Computed values

Crystal, Symmetry, Case, Theory, Remark, Result, experimental value
CuAsO4, "C2/m, monoclinic", -, HSE06, -, calculated VBM–CBM gap 2.1 eV, -
Mn2IrGa, P4/mmm, -, r2SCAN, -, imaginary part of the interband dielectric function at 3 eV 20; imaginary part of the interband dielectric function at 5 eV 9.1, -
Ag2Mo2O7, P-1, -, HSE06, -, calculated VBM–CBM gap 2.8 eV, band gap = 2.63 eV (diffuse reflectance)
TaNpBa2O6, "C2/m, monoclinic", -, r2SCAN, -, calculated VBM–CBM gap 0.6 eV, -
TcLiRbBr6, "P-31c, trigonal", -, r²SCAN+rVV10, -, E_above_hull 70 meV per atom; cohesive energy per atom 3.15 eV per atom; mass per unit volume 3.75 g/cm³, -
NiHf2Si2, "C2/m, monoclinic", -, r2SCAN, -, calculated SOC-corrected band gap 0.00 eV, -
Al6Dy5LaO18, "Pmc21, orthorhombic", -, r2SCAN, -, mass per unit volume 7.54 g/cm³; energy above the lowest-energy combination of other phases 10 meV per atom, -
Sr5Cd2Sb5F, Cmcm, -, r²SCAN+rVV10, -, electric field gradient Vzz at Cd 4.17 ×10²¹ V/m²; η of the EFG at Cd 0.45; electric field gradient Vzz at F 1.38 ×10²¹ V/m²; η of the EFG at F 0.17, -
InGeCrF6, P3, -, r²SCAN+rVV10, doubtful, volume per atom 16 Å³ per atom, -
Rb2CeScSe4, P2/m, -, r²SCAN+rVV10, -, E_above_hull 29 meV per atom; cohesive energy per atom 4.54 eV per atom; mass per unit volume 4.64 g/cm³, -
Zn3AuRh2Zr3, "P-62m, hexagonal", -, r2SCAN, -, bulk modulus K 147 GPa, -
VNiMg14O16, "P4/mmm, tetragonal", temp. 300 K, r²SCAN+U, -, median mean free path of heat-carrying phonons 200 nm; median group velocity vg of the heat carriers 5.9 km/s; median phonon lifetime (heat-carrying modes) 35 ps, -